Compound  lab value  Functional  Shear elastic modulus [GPa]  Modulus of elasticity [GPa]
beta-Mg₂SiO₄  shear modulus 114 GPa (β, 300 K); Mg2SiO4 (Pnma): Young's modulus 198 GPa (296 K, from the bulk modulus and Poisson's ratio measured by Chung)  r2SCAN  115  283